compound	unit-cell volume (measured) [Å³]
Mg2SnS4 (Pnma, Z = 4, single crystal, 296 K, single-crystal X-ray diffraction)	606.4
YbMg2Bi2 (P-3m1, 5 atoms per cell, single crystal, single-crystal X-ray diffraction at 200 K)	148.4
CuH9C4IN (P21/c, 64 atoms per cell, 100 K, diffraction)	707.3
NiSnZr (MgAgAs type, F-43m, 12 atoms per cell, X-ray powder diffraction)	228.4
Tb (P63/mmc, 2 atoms per cell, diffraction)	63.94
Po (α-Po, Pm-3m, 1 atom)	38.14
Mg3Nd (BiF3 type, Fm-3m, 16 atoms per cell)	404.7
PbTe (rocksalt, Fm-3m, Z = 4, 300 K, powder X-ray diffraction)	269.5
Tc (hexagonal, P63/mmc, 2 atoms per cell)	28.54
CrN (fcc metal lattice, Fm-3m, Z = 4, 298 K)	70.96
La6Mg23P (Fm-3m, 120 atoms per cell, 298 K, diffraction)	3135
UCoO4 (Imma, 24 atoms per cell, diffraction)	293.5
SbO2 (Fd-3m, 96 atoms per cell, diffraction)	1067
MnB (Pnma, 8 atoms per cell, room-temperature XRD)	69.01
La4Au2O9 (Pbcn, 60 atoms per cell, diffraction)	927.5
HfNiSn (half-Heusler, F-43m, 12 atoms per cell, synchrotron powder XRD)	224.8
B2Os (Pmmn, 6 atoms per cell, diffraction)	55.1
C18H18O5 (C2, Z = 2, 298 K, diffraction)	759.8
Rb (Im-3m, 2 atoms per cell, 90 K, diffraction)	177.4
PrH3(CO2)3 (R3m, hexagonal axes, 39 atoms per cell, 296 K, X-ray diffraction)	399.7
H5C6S4N (P21/c, Z = 4, 295 K, diffraction)	917.2
Be (P63/mmc, 2 atoms per cell, 293 K)	16.22
Nb3Cl8 (hexagonal, P-3m1, 22 atoms per cell)	483.2
BaAu2O4 (I41/a, Z = 4, diffraction)	423.8